Calculated properties

Crystal & Space group & Case & Method & Remark & Result & lab value \\
\hline
rhombohedral BaSiF6 (barium hexafluorosilicate) & R-3m & substitutional O on the F site & r2SCAN with HSE06 band edges & - & zero-phonon line for electron capture in charge state 0 5.75 eV & - \\
orthorhombic Ag2CuPS4 & Aem2 & - & WC & doubtful: it includes the strain energy of another functional's geometry & energy difference ΔE with respect to the I-4 ordered configuration 3.366 meV atom⁻¹ & - \\
K2MnH6 & Fm-3m & - & mTASK & - & hole eff. mass (directional harmonic avg.) 4.506 m_e; largest single-site spin moment (m_max) 3.499 μB & - \\
MgAgAs-type GePtTi & - & under biaxial strain of -1.5% in the (110) plane & GW (G₀W₀@PBE) & - & calculated smallest direct gap 2.160 eV & - \\
tetragonal AuMg2Ni2Sc5 & P4/mbm & - & DFT-r2SCAN & - & Sc 3d PDOS per atom integrated over occupied states 2.0; mean energy of the filled scandium 3d states measured from the Fermi level -1.63 eV; Ni 3d PDOS per atom integrated over occupied states 8.9; mean energy of the filled nickel 3d states measured from the Fermi level -2.32 eV; Au 5d PDOS per atom integrated over occupied states 9.6; mean energy of the filled gold 5d states measured from the Fermi level -5.35 eV & - \\
tetragonal Ge2NbW2 & P4/mbm & - & DFT-r2SCAN & - & enthalpy of formation 0.18 eV/atom & - \\
trigonal InSiTe3 & P-31m & at a temperature of 300 K & r2SCAN+rVV10 & - & lattice contribution to the thermal conductivity parallel to a 2.4 W/m-K; b-direction phonon thermal conductivity kph 2.4 W/m-K; lattice part of the thermal conductivity along c 0.91 W/m-K & InSiTe3 (P-3): thermal conductivity 0.75 W/(m K) (polycrystal, 95% dense, 295 K, laser flash) \\
monoclinic C6H6N4 & P21/c & - & r2SCAN+rVV10 & - & elastic stiffness C46 11.1 GPa & - \\
barite-type barium tetrafluoroberyllate & - & n-type carriers & r2SCAN + spin-orbit coupling & - & Seebeck coefficient S at T = 900 K and doping concentration 1e+18 cm⁻³ -558 μV/K; Seebeck coefficient S at T = 900 K and doping concentration 1e+19 cm⁻³ -361 μV/K; Seebeck coefficient S at T = 900 K and doping concentration 1e+20 cm⁻³ -176 μV/K & - \\
tetragonal Al4Fe5Si & P4/mmm & - & DFT-r2SCAN & - & cohesive energy 4.46 eV/atom & - \\
SrNiCu2 & R3m & - & N12 & - & average volume per atom 18.8 Å³ per atom & - \\
BiSiTe3 & P-31m & - & r2SCAN+rVV10 & - & valence-band hole effective mass within the ab plane 0.91 m_e; hole effective mass along the c axis 0.39 m_e & - \\